1. KRb3Pd2O4 [Cm]: DFT (PBEsol) Voigt–Reuss–Hill shear modulus 24.15 GPa, Hill-averaged Young's modulus 63.74 GPa, frequency of the highest optical mode at Γ in the computed cell 518.8 cm-1, enthalpy of mixing ΔH_mix from the Immm end members Rb2PdO2 and K2PdO2 3.744 meV per atom, Voigt-Reuss-Hill Poisson ratio ν_VRH 0.320, v_L (polycrystal) 4.051 km s⁻¹
2. Ga4Cu3NiLa2 [No. 115]: DFT (r2SCAN) shear modulus μ 22.8 GPa, elastic modulus (E) 63.5 GPa, Poisson's ratio σ 0.39, density 7.39 g/cm³, bulk modulus of elasticity 94.8 GPa
3. Zn4Cu2Hf3 [No. 12]: DFT (r2SCAN) number of electrons in occupied 5d states per Hf atom 3.5, centroid of the occupied Hf 5d PDOS (E_F = 0) -2.18 eV, number of electrons in occupied 3d states per Cu atom 9.7, centroid of the occupied Cu 3d PDOS (E_F = 0) -3.38 eV, number of electrons in occupied 3d states per Zn atom 9.9, centroid of the occupied Zn 3d PDOS (E_F = 0) -7.39 eV
4. In8Pd3Ba3 [No. 71]: DFT (r2SCAN) number of electrons in occupied 5p states per Ba atom 5.9, centroid of the occupied Ba 5p PDOS (E_F = 0) -13.76 eV, number of electrons in occupied 4d states per Pd atom 9.5, centroid of the occupied Pd 4d PDOS (E_F = 0) -2.79 eV, number of electrons in occupied 5s states per In atom 1.2, centroid of the occupied In 5s PDOS (E_F = 0) -5.54 eV
5. post-perovskite magnesium metagermanate, Ge vacancy defect (v_Ge): r²SCAN with HSE06 band edges (remark: further charges may be stable) 0–0 transition energy for electron capture starting from charge state -3 2.25 eV, lattice relaxation energy for electron capture by the -3 charge state 1.43 eV, mean energy of the phonons coupled to electron capture by a center of charge -3 64 meV, lower limit of the Huang-Rhys parameter for electron capture at q = -3 22.3, classical barrier for nonradiative electron capture in the -3 charge state 0.12 eV, luminescence peak if a centre of charge -3 captures an electron radiatively 0.82 eV
6. β-lithium metatitanate [No. 15]: DFT (r2SCAN) ΔE_f -2.87 eV/atom [measured: formation enthalpy -1671 kJ/mol, or -2.886 eV/atom (298.15 K, National Bureau of Standards selected value)]
7. a-Co-P-Nb (22 at.% P and 14 at.% Nb, balance Co): DFT (r2SCAN) (remark: a learned potential made the glass) density 8.10 g/cm³
8. Al4Cu3Pd [No. 123]: DFT (r2SCAN) atomic volume 13.2 Å³/atom
9. cubic magnesium germanide, Mg vacancy defect (v_Mg), in the growth limit that most favours this defect: r²SCAN with HSE06 band edges formation energy for E_F in the middle of the band gap 1.29 eV
10. LaPdPb [P-62m]: DFT (r2SCAN) dip position in the reflection spectrum 440 nm, reflectivity at the bottom of the spectral dip 43 %
11. ZnAu2Ag8 [No. 12]: DFT (r2SCAN) interband ε_2 averaged over 800–2500 nm 21
12. In2CuLiTe4 [No. 82]: HISS calculated band-gap energy 2.00 eV
13. HfSc2Li2S6 [No. 12]: DFT (r2SCAN) energy above the convex hull 8 meV per atom, atomization energy per atom 5.17 eV/atom, density 3.65 g/cm³, DFT+SOC formation energy -1.960 eV/atom
14. ZnAu2SiSe2Te2 [No. 5]: DFT (PBEsol) lowest ω_opt(Γ) (< 0 if imaginary) 34.64 cm-1, average high-frequency dielectric constant 12.23, long-wavelength index of refraction (isotropic average) 3.498
15. BeMgTe2 [No. 115], temperature: 300: Boltzmann equation in PET-MAD, on a structure that the potential relaxed and DFT didn't coherence (tunnelling) conductivity normalised to total κ_L at 300 K (BTE, MLIP force constants) 0.18 %, proportion of heat-carrying phonon scattering due to 4-phonon interactions at 300 K (Peierls-Boltzmann equation, machine-learning force field) 13.8 %, thermal-conductivity-weighted median phonon mean free path at 300 K from the BTE with a machine-learning interatomic potential 95.6 nm, BTE-calculated a-axis lattice thermal conductivity κ_L at T = 300 K using a machine learning potential (MLP) 23.88 W m-1 K-1, κ_lat along the b axis at 300 K from the phonon Boltzmann equation with a machine-learned potential 23.88 W m-1 K-1, phonon thermal conductivity along the c axis at 300 K from the BTE with an ML potential 18.50 W m-1 K-1
16. Zn3IrLa2 [No. 8]: DFT (r2SCAN) width of the hyperbolic frequency range 0.00 eV, interband ε_2 averaged over 800–2500 nm 47
17. SnCa6O8 [No. 225], P at the O position (P_O) (6-fold site), 1-in-16 replacement: DFT (PBEsol) total spin magnetic moment of the cell 0.999 μ_B, largest single-site spin moment (m_max) 0.311 μ_B
18. Cr3V5 [No. 123]: DFT (r2SCAN) atomic volume 12.6 Å³/atom
19. VMnCs2S4 [No. 70]: r²SCAN+rVV10 shifted to the HSE06 gap refractive index at 589 nm for light polarized along a 3.00, RI at 589 nm (along b) 2.10, index of refraction along c at a wavelength of 589 nm 2.08
20. Ti2KBr8 [No. 2]: r²SCAN+U+rVV10 net spin moment 0.00 Bohr magnetons per atom
21. erbium chloride [No. 12]: r²SCAN+rVV10 bulk interlayer spacing 5.91 Å, d_min (interlayer, atom to atom) 3.68 Å
22. CuErS2 [No. 62]: DFT (r2SCAN) number of electrons in occupied 5d states per Er atom 1.9, number of electrons in occupied 3d states per Cu atom 9.7, VBM-referenced center of mass of the occupied Cu 3d partial DOS -1.85 eV, number of electrons in occupied 3p states per S atom 4.8, VBM-referenced center of mass of the occupied S 3p partial DOS -3.31 eV
23. NbO2I [No. 62]: r²SCAN+rVV10 energy above the convex hull 0.0 meV per atom, atomization energy per atom 5.71 eV/atom, density 5.42 g/cm³, DFT+SOC formation energy -2.230 eV/atom
24. Co2RhIrZr4 [No. 38]: DFT (PBEsol) atomic volume 16.9 Å³/atom
25. SiO2 (10-11) [P3_221] with a CaMg2Sb2 (0001) [P-3m1] overlayer, coincidence cell 3: r²SCAN+rVV10 with HSE06 band edges ΔE_v (CaMg2Sb2 relative to SiO2) 4.65 eV, ΔE_c (CaMg2Sb2 relative to SiO2) -2.04 eV
26. Y2IrAg [P4/mmm]: DFT (r2SCAN) L* 70, color coordinate a* 1, CIE 1976 b* coordinate 9, CIELAB chroma C* 9
27. Au5AgSi [No. 123]: DFT (r2SCAN) unscreened plasma frequency 7.36 eV, rms band velocity at the Fermi level 10.8 ×10⁵ m/s, ρ·λ 10.3 ×10⁻¹⁶ Ω m², plasma frequency along the direction where it is lowest 7.05 eV, largest principal plasma frequency 7.51 eV, figure of merit ρλ along the optimal transport axis 9.68 ×10⁻¹⁶ Ω m²
28. W3Nb [Pmm2]: DFT (PBEsol) lowest ω_opt(Γ) (< 0 if imaginary) 95.35 cm-1, electron-phonon coupling constant λ 0.620, electronic mean free path ℓ at 300 K 3.748 nm
29. amorphous Sb34Sn8Se58: r²SCAN with HSE06's shift (remark: a learned potential made the glass; this method failed a lab check: Tauc gap, between like materials) calculated Tauc-plot optical bandgap 1.232 eV
30. ZnFeMnW [No. 216]: MACE-MPA-0 (machine-learned potential) v_L (polycrystal) 4.987 km s⁻¹, transverse elastic wave velocity in the polycrystal 2.363 km s⁻¹, θ_D from the mean sound velocity 336.0 K
31. Al5InCa5 [No. 187]: DFT (r2SCAN) reflectivity for light of wavelength 450 nm 56 %, reflectivity for light of wavelength 550 nm 54 %, reflectivity for light of wavelength 633 nm 56 %, reflectivity for light of wavelength 650 nm 56 %
32. Fe6Ge2Si [No. 189]: DFT (r2SCAN) (remark: without LO-TO splitting) top zone-centre optical mode 444 cm-1